Simulation summary

According to MACE-MPA-0 (machine-learned potential), orthorhombic HfTiSi4 (F222) ((001) in-plane biaxial strain of -1.2%) has an atomic volume of 15 Å^3/atom.

At the r2SCAN level, tetragonal VPd6Al (P4/mmm) shows an atomic volume of 14 Å^3/atom.

At the HSE06 level, monoclinic MgPb4Te2S2Se (C2/m) shows an atomic volume of 28 Å^3/atom.

At the r2SCAN level, monoclinic Sr2Ti3O8 (C2/m) shows an atomic volume of 13 Å^3/atom.

At the HSE06 level, orthorhombic TaVGa (Imma) ((100) in-plane biaxial strain of -1%) shows an atomic volume of 15 Å^3/atom.

At the r2SCAN level, trigonal MgVAsO6 (P-31c) shows an atomic volume of 10 Å^3/atom.

At the r2SCAN+rVV10 level, triclinic BiXeF9 (P-1) shows an atomic volume of 15 Å^3/atom.

According to HSEsol, Nb2Co2Cu (P4/mbm) has an atomic volume of 13 Å^3/atom.

According to r2SCAN+rVV10, Y5CuTe4 (I4/m) has an atomic volume of 28 Å^3/atom.

According to HSE06, tetragonal PtIn2 (I4/mcm) has an atomic volume of 21 Å^3/atom. When PtIn2 (Fm-3m) is measured, the volume is 21.37 Å³/atom (diffraction).

According to rVV10, hexagonal SnSTe (P63mc) (uniaxial strain ∥ [1-100]: -1%) has an atomic volume of 28 Å^3/atom.

At the rigid-ion Morse (force field) level, monoclinic BaCaAl4O8 (Pm) shows an atomic volume of 11 Å^3/atom.

According to r2SCAN, orthorhombic ZrTiNb14 (Cmmm) has an atomic volume of 18 Å^3/atom.

At the PBEsol level, tetragonal LuTeCl (P4/nmm) shows an atomic volume of 23 Å^3/atom.

According to r2SCAN, trigonal Rb3MgCd2F9 (P-3m1) has an atomic volume of 16 Å^3/atom.

According to r2SCAN+rVV10, monoclinic RbCuZrTe3 (P21/m) has an atomic volume of 31 Å^3/atom.

According to PBEsol, tetragonal Mn2Pd12BiSb (I4/mmm) (alternating spin-up and spin-down (101) planes) has an atomic volume of 15 Å^3/atom.

According to r2SCAN, cubic W2Ru6B (Fm-3m) has an atomic volume of 13 Å^3/atom.

At the r2SCAN level, hexagonal BaPt3Ga2 (P6/mmm) shows an atomic volume of 19 Å^3/atom.

At the PBEsol level, rhombohedral BaGdS2 (R-3m) ((0001) in-plane biaxial strain of -1.2%) shows an atomic volume of 25 Å^3/atom.

At the PBEsol level, hexagonal ScGa3O6 (P-6m2) shows an atomic volume of 11 Å^3/atom.

At the r2SCAN+rVV10 level, rhombohedral Ga2TeSe (R3m) shows an atomic volume of 28 Å^3/atom.

According to r2SCAN+rVV10, triclinic RaOs2F12 (P-1) has an atomic volume of 14 Å^3/atom.

At the MS1 level, MgZr3C (Pm-3m) shows an atomic volume of 19 Å^3/atom.

According to r2SCAN, tetragonal Au6Zn (P4/mmm) has an atomic volume of 18 Å^3/atom.

At the r2SCAN level, tetragonal TiTa2W3 (P4/mmm) shows an atomic volume of 17 Å^3/atom.

At the r2SCAN level, LuScAs2O8 (I-4m2) shows an atomic volume of 12 Å^3/atom.

According to r2SCAN, tetragonal Ca3BeON2 (P4/mmm) has an atomic volume of 14 Å^3/atom.

At the PET-MAD-S 1.6 (machine-learned potential) level, tetragonal CuSiP2 (I-42d) shows an atomic volume of 18 Å^3/atom.

According to PET-OMAD-S (machine-learned potential), HfS2 (Pbcn) has an atomic volume of 21 Å^3/atom.

According to r2SCAN, tetragonal calcium silicon nitride (I-42d) has an atomic volume of 12 Å^3/atom. When CaSiN2 (Pbca) is measured, the volume is 12.11 Å³/atom (150 K, diffraction).

According to TPSS, WInO4 (Cmmm) (+1% biaxial strain in the (001) plane) has an atomic volume of 13 Å^3/atom.